compound & symmetry & system & observed & method & remark & result \\
\hline
HgCd$_{3}$S$_{3}$Te & No. 160 & - & - & Stillinger-Weber (force field) & - & lowest q = 0 optical phonon frequency ν$_{opt}$ (minus sign if imaginary) 41.15 1/cm \\
Na$_{11}$Zr$_{24}$N$_{36}$ (sodium zirconium nitride) & No. 8 & - & - & r2SCAN meta-GGA & - & mean atomic volume 14 Å^3/atom \\
Ba$_{2}$MnTeO$_{6}$ & No. 225 & +1.5% (001) biaxial strain & unstrained Ba2MnTeO6 (Fm-3m): ordered moment = 4.34 μB (for Mn, 2.1 K, neutron powder diffraction) & HSE06 hybrid DFT & not the ground state & maximum local spin moment 4.402 Bohr magnetons; E$_{strained}$ − E$_{unstrained}$ 3.510 meV/atom; ⟨σ$_{∥}$⟩ (tension positive) 2.606 GPa \\
SrIn6Ga2 & P4/mmm & - & - & r2SCAN meta-GGA & - & wavelength of the reflectance dip 440 nm; reflectance at the dip minimum 76 % \\
V$_{3}$SiC & No. 63 & - & - & r2SCAN meta-GGA & - & number of electrons in occupied 3d states per V atom 4.0; occupied V 3d band centre relative to E$_{F}$ -2.48 eV; number of electrons in occupied 3p states per Si atom 3.0; occupied Si 3p band centre relative to E$_{F}$ -3.90 eV; number of electrons in occupied 2p states per C atom 3.3; occupied C 2p band centre relative to E$_{F}$ -4.57 eV \\
CuIn2Ga8 & P4/mmm & - & - & r2SCAN meta-GGA & - & number of electrons in occupied 4s states per Ga atom 1.2; occupied Ga 4s band centre relative to E$_{F}$ -5.80 eV; number of electrons in occupied 4p states per Ga atom 2.0; occupied Ga 4p band centre relative to E$_{F}$ -3.87 eV \\
FeCo$_{4}$Ni$_{8}$ intermetallic & No. 12 & (0 0 1) surface, thickness t = 10.1 Å & - & PBEsol+SOC & - & work function Φ 4.3 eV \\
AgNO$_{3}$ & No. 167 & shear strain of +3% between the [0001] and [11-20] directions & - & HSE06 hybrid DFT & - & calculated smallest direct gap 3.449 eV \\
Ga$_{4}$P$_{2}$AsSb & No. 82 & - & - & r2SCAN meta-GGA & - & formation energy from the elements -0.4 eV per atom \\
non-crystalline B$_{52}$C$_{48}$ (2.981 g/cm3) & - & - & - & r2SCAN+rVV10 & a learned potential made the glass; the glass is under strong stress; this method failed its lab check; its conductivities tend to be low & Allen–Feldman thermal conductivity κ$_{AF}$ at 300 K 2.07 W/(m·K); α(300 K) 0.791 mm²/s \\
RbBr·H$_{2}$O & No. 51 & - & - & r2SCAN+rVV10 & - & formation energy relative to the convex hull 35 meV/atom; cohesive energy 3.37 eV per atom; density 2.72 g/cm^3 \\
Ba3Sb2Se7 & C2/c & - & - & r2SCAN+rVV10 & - & number of electrons in occupied 5p states per Ba atom 6.0; DOS-weighted average of E − E$_{VBM}$ over occupied Ba 5p states -12.18 eV; number of electrons in occupied 5s states per Sb atom 1.8; DOS-weighted average of E − E$_{VBM}$ over occupied Sb 5s states -8.25 eV; number of electrons in occupied 5p states per Sb atom 2.6; number of electrons in occupied 4p states per Se atom 4.8 \\